Ac3Ga2RhO9 (P-3m1, trigonal)
functional: HSE06
calculated minimum direct energy gap: 3.20 eV
calculated E_g^SOC: 3.18 eV
calculated smallest same-k valence-to-conduction gap with SOC: 3.18 eV

Ag2ZrI8 (C2/m, monoclinic)
functional: r²SCAN+rVV10
calculated minimum direct energy gap: 1.25 eV
calculated E_g^SOC: 1.12 eV

Ca2NpTcN5 (Cmc21)
functional: HSE06
calculated minimum direct energy gap: 1.09 eV

ordered In0.5Ga0.5F2 (C2/c, monoclinic)
functional: HSE06
calculated minimum direct energy gap: 4.25 eV
calculated E_g^SOC: 3.79 eV

C4H10O6Zn (C2/c, monoclinic)
functional: r²SCAN+rVV10
calculated minimum direct energy gap: 5.53 eV

Ca2TaMoO6 (C2/m, monoclinic)
functional: HSE06
calculated minimum direct energy gap: 2.63 eV

MgSn(CO3)2 (R-3, rhombohedral)
functional: HSE06
calculated minimum direct energy gap: 5.05 eV
calculated E_g^SOC: 4.87 eV
calculated smallest same-k valence-to-conduction gap with SOC: 4.99 eV

CuIn2AsTe2 (I-4m2, tetragonal)
functional: r²SCANh
calculated minimum direct energy gap: 0.63 eV
ρ: 5.84 g/cc
decomposition energy (negative if stable): 3 meV atom⁻¹

KNpBr6 (C2/m, monoclinic)
functional: HSE06
calculated minimum direct energy gap: 1.88 eV

Ba3Sn2 (P4_32_12, tetragonal)
functional: HSE06
calculated minimum direct energy gap: 0.94 eV
calculated E_g^SOC: 0.73 eV

Cu3Ni(OH)6Br2 (R-3m, rhombohedral)
functional: HSE06
calculated minimum direct energy gap: 3.42 eV

rutile-type ZrO2 (P42/mnm)
functional: r2SCAN
calculated minimum direct energy gap: 4.13 eV
experiment: ZrO2 (monoclinic, P21/c): smallest direct gap 5.3 eV (electron energy loss spectroscopy)

K3Sr2BiO6 (C2/m, monoclinic)
functional: HSE06
calculated minimum direct energy gap: 3.12 eV
calculated E_g^SOC: 3.13 eV
calculated smallest same-k valence-to-conduction gap with SOC: 3.15 eV

RbTlGe2Te3 (P2_13, cubic)
functional: HSE06
calculated minimum direct energy gap: 1.78 eV
calculated E_g^SOC: 1.34 eV

steedeite (NaMn2H2Si3BO11)
functional: HSE06
calculated minimum direct energy gap: 4.54 eV

Mg(VO)2(PO4)2·4H2O (I4/m, tetragonal)
functional: HSE06
calculated minimum direct energy gap: 4.04 eV